Within r2SCAN+rVV10, C18H16CdN14O2 (P-1) is found to have a shear modulus of 8.4 GPa, an elastic modulus of 22.7 GPa, a Poisson's ratio (μ) of 0.35, a ρ of 1.96 g/cm3, a bulk modulus of 18.4 GPa and an elastic anisotropy index Aᵁ of 9.0. YMgRh4Sb2 (R-3m) was studied in DFT-r2SCAN, where its Vzz at the Sb nucleus equals 12.6 ×10²¹ V/m², its (Vxx − Vyy)/Vzz at the Sb site equals 0.00, its size of the Sb NMR quadrupolar coupling CQ equals 165 MHz and its highest nuclear quadrupole resonance frequency of antimony equals 49.6 MHz. CaSc5Al3 (P6_3/mcm) was studied in DFT-r2SCAN, where its resistivity–mean free path product along the worst axis equals 48.0 ×10⁻¹⁶ Ω m² and its spin polarisation of the current equals 19 %. Within r2SCAN+U, a (101)-oriented surface of BaCrF4 (I4/mcm) (outermost layer a half-occupied layer of Cr, subsurface F) is found to have an E_surf of 0.59 J/m2. BaCeO3 (Imma) was studied in DFT-r2SCAN, where its ratio of bulk modulus to shear modulus equals 2.45, its speed of sound (longitudinal) equals 5.41 km/s, its shear sound velocity equals 2.78 km/s, its average sound speed v_avg equals 3.11 km/s, its Debye characteristic temperature equals 359 K and its minimum lattice contribution to the thermal conductivity equals 0.92 W m⁻¹ K⁻¹. In the lab, BaCeO3 (Pnma) shows a Debye temperature of 365 K (polycrystal, calorimetric, adiabatic calorimetry). ScAg7 (Fm-3m) was studied in DFT-r2SCAN, where its bulk elastic modulus equals 98 GPa. KAtBr4 (I4/mcm) was studied in r2SCAN+rVV10, where its mean atomic volume equals 36.6 Å³ per atom. Within PBEsol+D3(BJ), C12H8N2O4 (P-1) (1 GPa) is found to have an electron effective mass m* of 0.94 m0. Cu3Mg3(AsO4)4 (P2_1/c) was studied in r2SCAN shifted to the HSE06 gap, where its long-wavelength limit of the optical refractive index n∞ equals 1.77, its ε∞ equals 3.13, its refractive index at 589 nm equals 1.80, its optical anisotropy Δn in the long-wavelength limit equals 0.097, its birefringence at a wavelength of 589 nm equals 0.112 and its Abbe value equals 31. Within DFT-r2SCAN, LiSrMgSiN3 (C2/m) is found to have a shear modulus of 75 GPa and an elastic modulus of 182 GPa. SnGe5 (P21/m) was studied in DFT-r2SCAN, where its electronic DOS in a window of about ±0.4 eV centered on the Fermi energy equals 0.046 states/eV per atom. Within DFT-r2SCAN, Ba2SiO2S2 (P21/m) is found to have a shear modulus of 23.3 GPa, an elastic modulus of 59.5 GPa, a Poisson's ratio (μ) of 0.28, a ρ of 4.28 g/cm3, a bulk modulus of 43.6 GPa and an elastic anisotropy index Aᵁ of 0.40. CsSr5N10 (P4/mmm) was studied in DFT-PBEsol, where its mean atomic volume equals 17.2 Å³ per atom. SrMn(PO4)2 (C2/m) was studied in r2SCAN + spin-orbit coupling, where its MAE per unit volume equals 0.048 MJ/m³ and its magnetocrystalline energy equals 0.044 meV per magnetic atom. La5MnOs3O16 (P-1) was studied in r2SCAN+U, where its magnetic moment per atom equals 0.00 μB per atom. AgSbSn (Pmc2_1) was studied in DFT-r2SCAN, where its ΔEf equals 0.13 eV atom⁻¹. Within G₀W₀@r2SCAN, ZnAl2GeN4 (I-42m) is found to have an electron Fermi-surface complexity factor from one-shot GW of 1, an electron effective mass m* from single-shot GW along the axis of smallest mass of 0.26 m0, a G0W0 electron effective mass along the heaviest direction of 0.35 m0, an assured Fermi surface complexity factor for electrons from G0W0 of 1 and an assured DOS mass md* for electrons from G₀W₀ of 0.28 m0. AlBiO3 (C2/m) was studied in r2SCAN+D3(BJ), where its total (electronic + ionic) dielectric constant equals 20.9. When AlBiO3 (rhombohedral, R3c) is measured, the static permittivity is 94.2 (ceramic, 298 K). CuPt-ordered GaAs0.5P0.5 (at a temperature of 300 K) was studied in DFT-r2SCAN, where its ω at 50% κph accumulation equals 58 cm-1 and its ω at 90% κph accumulation equals 115 cm-1. Within DFT-r2SCAN, LaAl3Si2 (P6/mmm) is found to have a ΔEf of -0.26 eV atom⁻¹. Within DFT-r2SCAN, Sc4SnC2As (P-6m2) is found to have a mean interband ε″ (800–2500 nm) of 8.7. CuPtGaO4 (Imma) was studied in r2SCAN + spin-orbit coupling (remark: The undoped crystal's own electrons and holes change the coefficient by 10 μV/K or more up to 10¹⁹ per cm³ at 600 K and up to 10²⁰ at 900 K, and the second set's often at heavier doping and lower temperature too. Those values, of which some even have their sign reversed, hang on the gap, and on giving electrons and holes the same relaxation time. r2SCAN usually makes a gap too narrow. HSE06 gives these bands a gap of 1.43 eV; The holes are so heavy that they may hop rather than move in bands, which the calculation assumes), where its intrinsic carrier concentration at 300 K equals 6.6e+15 per cm³, its intrinsic carrier concentration at 600 K equals 2.6e+18 per cm³ and its intrinsic carrier concentration at 900 K equals 3e+19 per cm³. Within DFT-r2SCAN, La3Rh2Si4 (C2/m) is found to have a shortest Rh–Si distance of 2.36 angstrom, a shortest La–Si distance of 3.16 angstrom and a shortest La–Rh distance of 3.18 angstrom. Within DFT-r2SCAN, Ca2LaRuO6 (Pc) is found to have a root mean square displacement (RMSD) of Ca along the crystallographic a axis at 298 K of 0.083 angstrom, a root mean square displacement (RMSD) of Ca along the crystallographic b axis at 298 K of 0.078 angstrom, a √⟨u_c²⟩ of Ca at 298 K of 0.087 angstrom, a root mean square displacement (RMSD) of La along the crystallographic a axis at 298 K of 0.082 angstrom, a root mean square displacement (RMSD) of La along the crystallographic b axis at 298 K of 0.077 angstrom and a √⟨u_c²⟩ of La at 298 K of 0.081 angstrom. Within PBEsol+DMFT, Na2MnSnS4 (I-4) (on the lattice of Na2MnSnSe4) is found to have a largest long-lived d-shell local moment in the paramagnetic state of 4.737 Bohr magnetons and an instantaneous d-shell moment (maximum over sites) of 4.765 Bohr magnetons. Conduction electrons in LaTiGe3 (P6_3/mmc) was studied in HSE06 + spin-orbit coupling, where its S at carrier concentration 1e+18 cm⁻³ and T = 600 K equals -14 uV/K, its S at carrier concentration 1e+19 cm⁻³ and T = 600 K equals -14 uV/K, its S at carrier concentration 1e+20 cm⁻³ and T = 600 K equals -14 uV/K and its S at carrier concentration 1e+21 cm⁻³ and T = 600 K equals -16 uV/K. Within r2SCAN with HSE06 band edges, the point defect N_O in scheelite-type ZrGeO4 (under the most favorable growth conditions for the defect) is found to have a formation energy E_f of the defect with charge +1 for a Fermi level at the top of the valence band of 1.68 eV, a formation energy E_f of the defect with charge 0 for a Fermi level at the top of the valence band of 3.00 eV and a formation energy E_f of the defect with charge -1 for a Fermi level at the top of the valence band of 5.34 eV. N on Se's site in BiCuPdSe3 (P212121) (site 4a at 0.23 0.63 0.91, in the growth that favours it most) was studied in r2SCAN with HSE06 band edges, where its formation energy E_f of the defect with charge +1 for a Fermi level at the top of the valence band equals 4.06 eV, its formation energy E_f of the defect with charge 0 for a Fermi level at the top of the valence band equals 3.85 eV and its formation energy E_f of the defect with charge -1 for a Fermi level at the top of the valence band equals 3.87 eV. Within DFT-PBEsol, ordered CdS0.6Se0.4 (Cm) is found to have a ΔEf of -0.59 eV atom⁻¹. Within r2SCAN with HSE06 band edges, the point defect B_C in Ho2Si4CN6 (P2_1/c) (remark: 4f levels left out) is found to have a (0/-) level relative to the valence band maximum of 1.26 eV and a (0/-) level's depth below the conduction band minimum of 3.17 eV. YSc3Zn4 (P4/mmm) was studied in DFT-r2SCAN, where its mean atomic volume equals 19.5 Å³ per atom. LaRhGa2 (P2_1/m) was studied in DFT-r2SCAN, where its L* equals 78, its CIE a* equals 1, its colour coordinate b* equals 2 and its metric chroma C*ab equals 3.